Computed values

Formula, Symmetry, System, Theory, Remark, Result, observed
tetragonal F3KMn, I4/mcm, -, r²SCAN+U, -, Neel temperature 83 K; mean field temperature 117 K; Curie Weiss temperature -126 K; magnon bandwidth 12 meV; fastest magnon speed 4.5 km/s, "Néel temperature = 86.6 K (by photopyroelectric calorimetry, on a single crystal); F3KMn (Pm-3m): Curie-Weiss temperature = -158 K"
hexagonal perovskite Ba5O15Ta4, -, -, r2SCAN, -, "rms displacement at 298 K (Ba, c) 0.080 Å; rms displacement at 298 K (Ba, perpendicular to c) 0.081 Å; rms displacement at 298 K (Ta, c) 0.056 Å; rms displacement at 298 K (Ta, perpendicular to c) 0.059 Å; rms displacement at 298 K (O, c) 0.085 Å; rms displacement at 298 K (O, perpendicular to c) 0.089 Å", -
delafossite CuAlO2, R-3m, -2% biaxial strain in the (11-20) plane, HSE06, -, theoretical band gap 3.72 eV, -
Nb2(PO4)3, C2/c, -, r2SCAN, -, colour CIELAB (L*) 34; colour CIELAB (a*) -1; colour CIELAB (b*) -4; colour CIELAB (C*) 4, -
La2SnZn5, Cmcm, -, r2SCAN, -, elastic constant (C11) 131 GPa; elastic constant (C12) 39.6 GPa; elastic constant (C13) 46.5 GPa; elastic constant (C22) 131 GPa; elastic constant (C23) 29.5 GPa; elastic constant (C33) 146 GPa, -
alpha-MoO3, Pnma, "Cl replacing O, site 4c at 0.23 0.25 0.03, in equilibrium with the phases into which the crystal would decompose", r²SCAN+rVV10 with HSE06 band edges, further charges may be stable, formation energy with Fermi level in mid gap 1.34 eV, -
Cd3O2S, Cc, at 300 K, r2SCAN, -, lattice thermal conductivity within one 100 nm grain (a) 2.8 W/(m K); lattice thermal conductivity within one 100 nm grain (b) 2.4 W/(m K); lattice thermal conductivity within one 100 nm grain (c) 2.9 W/(m K), -
Co2RhTi5Zr2, P4/mbm, -, r2SCAN, -, colour CIELAB (L*) 80; colour CIELAB (a*) 0.00; colour CIELAB (b*) 2; colour CIELAB (C*) 2, -
InRu2Y5, I4/mcm, -, r2SCAN, -, elastic constant (C11) 96.4 GPa; elastic constant (C12) 63.6 GPa; elastic constant (C13) 45.8 GPa; elastic constant (C33) 64.4 GPa; elastic constant (C44) 29.9 GPa; elastic constant (C66) 31.5 GPa, -
La2MgGa, Cmcm, -, r2SCAN, -, permittivity at 633 nm (ε1) -3.8; permittivity at 633 nm (ε2) 26, -
BiO6PtTe, P-31c, -, HSE06, -, theoretical band gap 0.00 eV, -
Ba3Eu2MoO9, C2/m, -, r2SCAN, -, mean Bader basin volume (Ba) 24.1 Å³; mean Bader basin volume (Eu) 14.5 Å³; mean Bader basin volume (Mo) 8.4 Å³; mean Bader basin volume (O) 14.5 Å³, -